{"formula": "AuInSb (11-20) surface", "sg": "P3m1", "case": "8.1 Å thick film", "xc": "SOGGA", "remark": "doubtful: it includes the strain energy of another functional's geometry", "surface energy [J/m2]": 0.75}
{"formula": "elpasolite cesium sodium lanthanum bromide", "xc": "r2SCAN+rVV10", "gap slope with pressure [meV/GPa]": 117, "theoretical gap slope with log volume [eV]": -2.26, "theoretical least direct gap slope with log volume [eV]": -2.26, "hydrostatic bulk modulus [GPa]": 19.3}
{"formula": "ordered Mg0.5Cd0.5Se", "sg": "P3m1", "case": "Se vacancy defect, Wyck. 1a, frac. coords. 0 0 0.63", "xc": "r2SCAN+rVV10 with HSE06 band edges", "zero phonon line (hole capture at charge +1) [eV]": 1.52, "mean phonon energy (hole capture at charge +1) [meV]": 10, "classical barrier to nonradiative capture (hole capture at charge +1) [eV]": 0.02}
{"formula": "VMoFe2 (110) surface", "sg": "P4/mmm", "case": "3.9 Å thick film", "xc": "SCAN+rVV10", "remark": "doubtful", "magnetic moment [μB/atom]": 0.53}
{"formula": "C21H15FO", "sg": "C2", "xc": "r2SCAN+rVV10", "electron density of states mass [m_e]": 2.2, "effective density of conduction states at 300 K [per cm³]": 8.2e+19, "distance to the next conduction band [eV]": 0.18, "hole density of states mass [m_e]": 18, "effective density of valence states at 300 K [per cm³]": 1.9e+21, "distance to the next valence band [eV]": 0.00}
{"formula": "CaTa3S6", "sg": "P63/mcm", "xc": "r2SCAN", "remark": "metallic, and in good metals electrons carry most of the heat", "bulk over shear modulus": 1.56, "longitudinal sound speed [km/s]": 4.66, "transverse sound speed [km/s]": 2.74, "mean sound speed [km/s]": 3.04, "Debye temperature [K]": 329, "minimum lattice thermal conductivity [W/(m K)]": 0.75}
{"formula": "Ba2V2OSe2F2", "sg": "I4/mmm", "xc": "HSE06", "electronic permittivity": 4.71, "refractive index": 2.17, "birefringence": 0.260, "reflectance below the gap": 0.136, "electronic polarisability [Å³ per formula unit]": 22.7}
{"formula": "Sr4Cu2O7", "sg": "P21/c", "case": "self-trapped electron", "xc": "r2SCAN", "trapping energy [eV]": 0.13, "level below conduction band [eV]": 0.39, "distortion energy [eV]": 0.26}
{"formula": "NaBO2", "sg": "R-3m", "xc": "r2SCAN", "volume [Å³/atom]": 13.3, "observed": "NaBO2 (R-3c): volume = 11.08 Å³/atom (diffraction)"}
{"formula": "Ta2Co2InSb", "sg": "I-42d", "xc": "r2SCAN shifted to the HSE06 gap", "theoretical onset above band gap [eV]": 0.28, "onset of direct absorption at 10 per μm [eV]": 1.93, "direct absorption at 589 nm [per μm]": 15, "efficiency of an ideal solar cell 0.5 μm thick by direct absorption [%]": 27.5}
{"formula": "SrBi2O4", "sg": "C2/m", "case": "Sr-site Y", "xc": "a hydrogen-like model (on r2SCAN+rVV10's band mass)", "remark": "a hydrogen-like estimate", "defect's donor level by HSE06, below the conduction-band bottom [eV]": 0.03, "defect's deepest level by HSE06, from the nearer band edge [eV]": 0.03}
{"formula": "α-VIr (010) surface", "sg": "Cmmm", "case": "outermost layer half a plane of V, subsurface Ir", "xc": "r2SCAN", "surface energy [J/m2]": 3.30}
{"formula": "La8CoNi2Ir", "sg": "P2/m", "xc": "r2SCAN", "electrons per atom (filled shells, Ni 3d)": 8.8, "band centre from the Fermi level (filled shells, Ni 3d) [eV]": -2.30, "electrons per atom (filled shells, Ir 5d)": 7.9, "band centre from the Fermi level (filled shells, Ir 5d) [eV]": -3.00}
{"formula": "P21/m TaS3(10-2) on Pm-3m ScF3(110)", "xc": "r2SCAN+rVV10", "shortest distance across [Å]": 2.24, "interface dipole [eV]": -1.08}
{"formula": "Cs3OsO4", "sg": "I4/mmm", "xc": "TM", "density of states within about 0.2 eV of the Fermi level [states/eV per atom]": 0.655, "spin polarisation near the Fermi level [%]": 99.97, "largest spin moment on one atom [μB]": 0.623}
{"formula": "La3SbN", "sg": "P63/mmc", "xc": "r2SCAN+rVV10", "shear modulus [GPa]": 30.2, "Young's modulus [GPa]": 77.8, "Poisson ratio": 0.29, "density [g/cm³]": 7.13, "hydrostatic bulk modulus [GPa]": 62.0, "universal anisotropy index": 0.24}